Simulation summary

| crystal | symmetry | method | volume per atom [Å³/atom] | measured |
|---|---|---|---|---|
| YZr₃N₄ | Cmmm | r²SCAN | 12.6 | - |
| MgHg₃RhNi | C2/m | PET-OMat-S (machine-learned potential) | 20.7 | - |
| Ba₂PtF₆ | I4/mmm | GGA-PBEsol | 15.9 | - |
| BaAu₅ | P6/mmm | HSE12s | 22.5 | volume 21.23 Å³/atom (diffraction) |
| NdRuSi₂ | P2₁/m | r²SCAN | 18.5 | volume 18.17 Å³/atom (diffraction) |
| TaZr₄W₅ | P4/mmm | HSE06 | 18.2 | - |
| AlHTe | P2₁/c | r²SCAN+rVV10 | 20.8 | - |
| Sr2YAu2 | P4/mbm | r²SCAN | 29.8 | - |
| TiVN | P4/nmm | LDA | 10.5 | - |
| KInS₂ | I4̄m2 | GGA-PBEsol | 25.5 | KInS2 (C2/c): volume 27.91 Å³/atom (diffraction) |
| Sc2NiAs | Amm2 | r²SCAN | 17.6 | - |
| WReTe₄ | Cmm2 | rev-vdW-DF2 | 26.7 | - |
| Ba₂AuPaTe₅ | Cmc2₁ | r²SCAN+rVV10 | 34.6 | - |
| La₂Ir₃PtSb₄ | P4̄m2 | r²SCAN | 22.2 | - |
| MgCoSi | Pnma | r²SCAN | 13.7 | - |
| Fe4RuIr5 | P4/mmm | r²SCAN | 13.4 | - |